Calculated properties

- corundum-type Ga2O3, (10-10) in-plane biaxial strain of -2.4%: HSE06 (remark: doubtful) directionally averaged hole effective mass (harmonic mean) 1.378 m0
- Sr3CoRhO6 [C2/c], at 300 K: r²SCAN+U heat-carrier mean free path (median) 11 nm, median group speed of heat-conducting phonon modes 3.0 km s⁻¹, median phonon lifetime (heat-carrying modes) 3.6 ps
- Ba2NiF6 [P-3m1, No. 164]: r²SCAN+U enthalpy of formation -3.59 eV atom⁻¹
- PdNi2Sn4 [R-3m, No. 166], at p = 12 GPa: r2SCAN lowest zone-center optical phonon frequency (negative if imaginary) 95.66 cm^-1
- PbRe2O8 [P31m, No. 157]: r2SCAN ab-plane effective electron mass 12 m0, m_e* along c 4.8 m0
- Ti4Cr9 [R-3m, No. 166]: r2SCAN partial DOS of Ti 3d states at E_F per eV and Ti atom 0.47, partial DOS of Cr 3d states at E_F per eV and Cr atom 0.56
- La2Au3ZnSi4 [P-4m2, No. 115]: r2SCAN n(Zn 3d) per atom summed over filled states 9.9, barycentre of the filled part of the Zn 3d band referenced to the Fermi energy -7.82 eV, n(Si 3p) per atom summed over filled states 3.1, barycentre of the filled part of the Si 3p band referenced to the Fermi energy -3.70 eV
- FrTaCl6 [C2/c]: r²SCAN+rVV10 m_e* (DOS) 4.7 m0, CB effective density of states at 300 K 2.6e+20 cm^-3, energy offset of the second conduction band from the first 0.00 eV, m_h* 8.4 m0, m_dh* 11 m0, N_v at 300 K 9.6e+20 cm^-3
- KYbSiS4 [P21, No. 4]: vdW-DF2 unit-cell edge length a 6.629 angstrom, lattice parameter b 6.780 angstrom, lattice parameter c 8.583 angstrom, crystallographic angle β 107.36 deg [observed: a = 6.316, b = 6.557, c = 8.571 Å (single crystal, 298 K, single-crystal X-ray diffraction, on the paper's own axes)]
- FeNi3 [P63/mmc, No. 194], (10-11) slab, outermost layer FeNi, subsurface 2 Ni: r2SCAN surface energy σ 2.67 J/m2
- a-SiO1.286N0.476: r²SCAN with HSE06's shift (remark: a learned potential made the glass) calculated Tauc gap energy E_T 5.68 eV, index of refraction (n) for 633 nm light 1.626
- Fr2TlYbF6 [Fm-3m, No. 225]: r2SCAN N_v at 300 K 1.6e+20 cm^-3, VB1–VB2 splitting in the spin channel of the VBM 0.09 eV, energy separation between the spin-up and spin-down valence-band maxima 0.33 eV